## MgTiO3 (R-3, polycrystal): Enthalpy of LiNbO3-type MgTiO3 (R3c, Mg and Ti in every cation layer) minus that of ilmenite-type MgTiO3 (R-3, alternating Mg and Ti layers), per mole of MgTiO3 at ambient pressure (±1.45); positive means that the ilmenite order is the more stable
Experimental results
value: 28.78 kJ/mol

## TiO2 (I41/amd, powder): Enthalpy of anatase minus that of rutile, per mole of TiO2, by scanning calorimetry; positive means the change from anatase to rutile releases heat; uncertainty 1.26 kJ/mol
Experimental results
value: 2.93 kJ/mol

## Na2O2 (P-62m): Enthalpy of the transition on heating, at 785 K and ambient pressure, from hexagonal Na2O2-I (P-62m) to the high-temperature polymorph Na2O2-II (structure not given in the source), per mole of Na2O2; positive means heat is absorbed and Na2O2-II lies higher
Experimental results
value: 5.732 kJ/mol

## ZrO2 (P21/c, powder): Enthalpy of the monoclinic (P21/c) to cubic fluorite transition of ZrO2, H(cubic) minus H(monoclinic) per mole of ZrO2; positive means the cubic phase lies higher. Uncertainty 1.1 kJ/mol. From a quadratic fit of measured formation enthalpies of cubic yttria-stabilized zirconia, extrapolated to zero yttria (a two-straight-line fit of the same data gives 6.1 kJ/mol)
Experimental results
value: 9.7 kJ/mol